compound & symmetry & case & method & result & measured \\
\hline
Y3Mg2NbN6 & C2/m & - & r²SCAN & formation energy -1.5 eV/atom & - \\
trippkeite (copper(II) metaarsenite) & - & - & HSEsol & computed minimum direct band gap 3.70 eV & - \\
Pd$_2$PTe$_3$ & P-3m1 & - & r²SCAN & mean atomic volume 23 Å^3/atom & - \\
Ir$_2$CrGa & P4/mmm & - & r²SCAN & wavelength at the reflectance minimum 540 nm; R$_{min}$ at the reflectivity dip 52 % & - \\
wurtzite boron phosphide & - & - & r2SCAN+rVV10 & mean atomic volume 12 Å^3/atom & BP (F-43m): volume 11.77 Å³/atom (diffraction) \\
ZrTa$_4$Nb$_5$ & P4/mmm & - & r²SCAN & lightness (L*) 74; colour parameter a* 8; color parameter b* -1; CIELAB chroma C* 8 & - \\
LaAlS2 & Pm & - & HSE06 & computed E$_{gap}$ 0.6 eV & - \\
Ca$_2$Sn$_3$O$_8$ & C2/m & - & r²SCAN & c$_V$(298 K) 0.443 J/g·K & - \\
TlRu(SO4)2 & C2/m & - & r²SCAN & magnetization M 0.0 μB/atom & - \\
P$_2$O$_2$Se & I4/mmm & - & MACE-MPA-0 (machine-learned potential) & formation energy -0.2 eV/atom & - \\
GaSnMoO$_6$ & P4$_2$nm & - & r2SCAN+U & ω$_{max}$ 810 1/cm; average phonon wavenumber 390 1/cm; first-moment Debye temperature 748 K; largest gap in the vibrational density of states (VDOS) 8 1/cm; vibrational zero-point energy 72.5 meV atom⁻¹; c$_V$(298 K) 0.434 J/g·K & - \\
Ta$_2$Nb$_6$Mo & P-1 & - & r²SCAN & ⟨V$_{Bader}$⟩(Ta) 18.8 Å^3; ⟨V$_{Bader}$⟩(Nb) 17.1 Å^3; ⟨V$_{Bader}$⟩(Mo) 19.1 Å^3 & - \\
Ta$_5$AlP$_2$ & I4/mcm & - & r²SCAN & computed E$_{gap}$ 0.0 eV & - \\
Ti$_2$CS & P6$_3$/mmc & - & r²SCAN & Ti 3d PDOS at E$_F$ (states/eV/Ti atom) 0.44; C 2p PDOS at E$_F$ (states/eV/C atom) 0.023; S 3p PDOS at E$_F$ (states/eV/S atom) 0.028 & - \\
AgPb$_2$IBr$_4$ & C2/m & - & r2SCAN shifted to the HSE06 gap + spin-orbit coupling & computed energy difference ΔE (absorption onset minus band gap) 0.10 eV; photon energy at which the direct absorption coefficient reaches 10 μm⁻¹ 2.87 eV; absorption coefficient at 589 nm from direct transitions 0.00 per μm; ideal solar cell efficiency for a 0.5 μm thick absorber with direct absorption only 10.1 % & - \\
lithium scandate & I4$_1$/amd & substitutional C on the O site (C$_\text{O}$) & r2SCAN with HSE06 band edges & 300 K emission peak width (FWHM) for capture of a CBM electron by the +4 charge state 0.86 eV & - \\